First-principles data

1. trigonal Cd₂MgAs₂ (P-3m1, #164): r²SCAN+rVV10 calculated E_g 0.3 eV
2. rhombohedral Ca₂PI (R-3m, #166): r²SCAN+rVV10 elastic shear modulus 25 GPa, Young modulus 62 GPa
3. cubic Ir₂AuTe₄ (Fd-3m, #227): r²SCAN+rVV10 absorption cross section per unit volume of a small sphere in water from 400 to 700 nm 12 μm²/μm³, absorption cross section per unit volume of a small sphere in water from 700 to 1350 nm 5.4 μm²/μm³
4. AgGaAl (P3m1): DFT (r2SCAN) Ag 4d partial density of states at the Fermi level per eV per Ag atom 0.046, Ga 4s partial density of states at the Fermi level per eV per Ga atom 0.076, Ga 4p partial density of states at the Fermi level per eV per Ga atom 0.24, Al 3p partial density of states at the Fermi level per eV per Al atom 0.21
5. orthorhombic RhRu₂ (Cmcm, #63): DFT (r2SCAN) (remark: metallic, and in good metals electrons carry most of the heat) B/G 1.92, v_l 6.59 km/s, v_t 3.66 km/s, mean sound speed 4.07 km/s, Debye temp. 508 K, minimal lattice thermal conductivity (k_min) 1.4 W/(m K)
6. hexagonal Sc₂Y₃Ge₃ (P6₃/mcm, #193): DFT (r2SCAN) mean Bader basin volume V_Bader of Y 18.2 Å³, mean Bader basin volume V_Bader of Sc 12.8 Å³, mean Bader basin volume V_Bader of Ge 32.9 Å³
7. monoclinic AgInS₂O₈ (C2/m, #12): DFT (r2SCAN) 4d orbital population per Ag atom (occupied states) 10, centroid of the occupied Ag 4d PDOS (E_VBM = 0) -0.84 eV, 5s orbital population per In atom (occupied states) 0.5, centroid of the occupied In 5s PDOS (E_VBM = 0) -8.43 eV, 5p orbital population per In atom (occupied states) 0.8, centroid of the occupied In 5p PDOS (E_VBM = 0) -7.19 eV
8. tetragonal AlFe₂O₄ (I-4m2, #119): r²SCAN+U m_e* in the ab plane 1.3 mₑ
9. tetragonal ordered Mg₀.₈Zn₀.₂S (I-4m2, #119): a hybrid's calculation of manganese's light (HSE06 ΔSCF on r²SCAN+U's structure, scaled to measurement) emission energy E_em of Mn²⁺ 2.206 eV
10. orthorhombic AlSc₆YN₈ (Cmmm, #65): DFT (r2SCAN) softest optical mode frequency at q = 0 (negative if unstable) 125.1 cm^-1
11. La8FeCo2 (C2/m): DFT (r2SCAN) formation energy 0.1 eV atom⁻¹
12. C6H12 (P21/c), at 3 GPa: HSE06+D3 calculated minimum direct energy gap 8.640 eV
13. olivine-type Ca₂GeO₄, V_Ca center, site 4a at 0 0 0: r²SCAN with HSE06 band edges (remark: further charges may be stable) E_ZPL (electron capture, initial charge -1) 3.06 eV, Franck–Condon shift for electron capture at charge -1 1.17 eV, average phonon energy ⟨ħω⟩ for electron trapping at a defect of charge -1 57 meV, lower bound on the Huang–Rhys factor S for electron capture in charge state -1 20.7, classical CC-diagram barrier to nonradiative electron trapping by a defect of charge -1 0.76 eV, free-to-bound emission peak (radiative electron capture, initial q = -1) 1.89 eV
14. orthorhombic Pt₂B (Pnnm, #58): DFT (r2SCAN) average Bader charge of Pt -0.21 e, average Bader charge of B 0.42 e
15. Ba6In5N (R-3c): r²SCAN+rVV10 (remark: the magnetic order is undecided) magnetic moment per atom 0.1 Bohr magnetons per atom
16. monoclinic ScAuMgSiS₄ (P2₁/c, #14): the learned potential PET-MAD, at its own relaxed structure and not DFT's mean atomic volume of the MLFF-optimized structure 20.44 Å3/atom, formation energy ΔE_f with structures relaxed and evaluated by a machine-learned interatomic potential -1.271 eV atom⁻¹, ML-potential decomposition energy (negative if stable, all structures relaxed with the same potential) 69 meV/atom